When NiFe2O4 (spinel, Fd-3m, 56 atoms per cell) is measured, the volume of the unit cell is 581 Å³.
When SrF2 (fluorite type, Fm-3m, Z = 4) is measured, the volume of the unit cell is 195 Å³.
Researchers measured Dy2Te4SO14 (P-1, Z = 2, 100 K, diffraction) and found that its volume of the unit cell is 599 Å³.
When FeH12C2N2Cl4 (P42/ncm, 84 atoms per cell, 90 K, diffraction) is measured, the volume of the unit cell is 975 Å³.
Researchers measured K4GeP4S12 (C2/c, 84 atoms per cell, 293 K, diffraction) and found that its volume of the unit cell is 2180 Å³.
When ZrPbS3 (Pnma, Z = 4, diffraction) is measured, the volume of the unit cell is 473 Å³.
Researchers measured RbGeSe3 (Pna21, Z = 16, 293 K, diffraction) and found that its volume of the unit cell is 2550 Å³.
Researchers measured SrMoO4 (I41/a, 24 atoms per cell) and found that its volume of the unit cell is 350 Å³.
Researchers measured InP2H18C6Cl3 (Pnma, Z = 4, diffraction) and found that its volume of the unit cell is 1550 Å³.
When DyCoC6N6O4 (Cmcm, 72 atoms per cell, 300 K, diffraction) is measured, the volume of the unit cell is 1240 Å³.
When Er (hcp, P63/mmc, 2 atoms per cell, 293 K, X-ray diffraction) is measured, the volume of the unit cell is 61 Å³.
Researchers measured V3Sn (Pm-3n, 8 atoms per cell, X-ray diffraction) and found that its volume of the unit cell is 122 Å³.
Researchers measured LiYbO2 (tetragonal, stretched diamond Yb lattice, I41/amd, 16 atoms per cell, 1.5 K, neutron powder diffraction) and found that its volume of the unit cell is 193 Å³.
When Hg2PO3F (Ibam, 56 atoms per cell, 298 K, diffraction) is measured, the volume of the unit cell is 979 Å³.
Researchers measured LaB6 (Pm-3m, Z = 1, diffraction) and found that its volume of the unit cell is 72 Å³.
Researchers measured Sr2Zn2As3 (C2/m, 28 atoms per cell, 173 K, diffraction) and found that its volume of the unit cell is 668 Å³.